## Mn4N (ε, cubic perovskite type, Pm-3m, 5 atoms per cell)
Experimental results
unit cell volume: 57.74 Å³, or 11.55 Å³ per atom

## TbNi2B2C (I4/mmm, Z = 2, diffraction)
Experimental results
unit cell volume: 132.6 Å³, or 11.05 Å³ per atom